Computed values

Within r2SCAN, NaLuF4 (P4/mmm) is found to have a density of 6.03 g/cm³, an energy above the convex hull of competing phases of 19 meV/atom and a cohesive energy (E_coh) of 5.42 eV atom⁻¹.
palladium (Pd) (biaxially strained by -2% in the (001) plane) was studied in r2SCAN, where its average volume per atom equals 14.8 Å3/atom. As measured, unstrained Pd (Fm-3m) has a volume of 14.71 Å³/atom (diffraction).
Within r²SCAN+rVV10, rhombohedral KScSe2 (No. 166) is found to have a wavenumber of the softest optical phonon of 114 1/cm, a max. Gamma-point phonon frequency (incl. LO/TO splitting) of 299 1/cm and a summed width of the hyperbolic frequency windows of 116 1/cm.
Within HSEsol, Ge4S7Se (R3m) (remark: doubtful: the step to a band edge, which was taken from another method's bands, may not hold here) is found to have a calculated direct band gap of 0.853 eV.
Within HSE06@PBE, In2Al2P3As (Pmm2) is found to have a calculated direct band gap of 2.086 eV.
A 2D slab of monoclinic TiSn2S6 (No. 12) (N = 2 layers) was studied in LDA, where its cleavage energy equals 0.24 J m-2.
orthorhombic sodium antimonate (NaSbO3) (No. 63) was studied in r2SCAN, where its net magnetic moment μ equals 0.00 Bohr magnetons per atom.
Within PBE, Co4HfZrSi4 (C2/m) (-1% uniaxial strain along [100]) is found to have a calculated band gap Eg of 0.00 eV.
Within PBEsol, tetragonal CdAlInSe4 (No. 82) is found to have a bulk modulus K of 33 GPa.
RbCo2F7 (I41/amd) was studied in a study of an altermagnet's splitting in HSE06 (with r²SCAN's k-mesh correction) (remark: from a coarse k-mesh), where its HSE06 mean altermagnetic band splitting equals 0.050 eV.
Within a learned potential, on a structure that the potential relaxed and DFT didn't, tetragonal TiZnSi (No. 129) is found to have a volume of the MLFF-optimized structure without DFT optimization of 14.65 Å3/atom, a ΔEf with both energy and relaxation from an ML potential instead of DFT of -0.350 eV atom⁻¹ and a ML-potential decomposition energy (negative if stable, structure relaxed by the potential and not by DFT) of 122 meV/atom.
rhombohedral AgMo6Se8 (No. 148) was studied in r²SCAN+rVV10, where its enthalpy of formation equals -0.55 eV atom⁻¹.
Within r2SCAN, monoclinic Cd2Mn3O8 (No. 12) is found to have an enthalpy of formation of -1.85 eV atom⁻¹.
monoclinic MgBe2Cl6 (No. 15) was studied in r²SCAN, of the electrons alone, at long wavelengths, where its optical birefringence equals 0.009 and its n equals 1.707.
trigonal SrCa2I6 (No. 162) was studied in r²SCAN+rVV10, where its net magnetic moment μ equals 0.00 Bohr magnetons per atom.
antifluorite Mg2Sn (Fm-3m) (+1.5% biaxial strain in the (001) plane) was studied in r2SCAN, where its calculated band gap Eg equals 0.00 eV. As measured, unstrained Mg2Sn (Fm-3m) has a band gap of 0.36 eV (indirect).
monoclinic SiPN3 (No. 9) was studied in LDA, where its net magnetic moment μ equals 0.00 Bohr magnetons per atom.
hexagonal Zr5Rh3 (No. 193) was studied in r2SCAN, where its enthalpy of formation equals -0.64 eV atom⁻¹.
Within PBEsol, tetragonal NbCr2Al (No. 131) is found to have a net magnetic moment μ of 0.00 Bohr magnetons per atom.
tetragonal Sr2ZnN2 (No. 139) (pressure: 5 GPa) was studied in PBEsol, where its average volume per atom equals 17.5 Å3/atom. In the lab, Sr2ZnN2 (I4/mmm) at ambient pressure shows a volume of 19.24 Å³/atom (diffraction).
rhombohedral RbYS2 (No. 166) was studied in PET-OMAD-S (machine-learned potential), where its enthalpy of formation equals -1.92 eV atom⁻¹.
Within r2SCAN, cubic Nb2ReRh (No. 225) is found to have a density of 12.20 g/cm³, a cohesive energy (E_coh) of 6.73 eV atom⁻¹ and a N(EF) of 0.662 per eV per atom.
hexagonal NbW3S8 (No. 194) was studied in r²SCAN+SOC (remark: doubtful: it includes the strain energy of another functional's geometry), where its enthalpy of formation equals -0.97 eV atom⁻¹.
A 2D slab of orthorhombic yttrium tritelluride (YTe3) (No. 63) (N = 2 layers) was studied in PBE+D3(BJ), where its calculated band gap Eg equals 0.00 eV.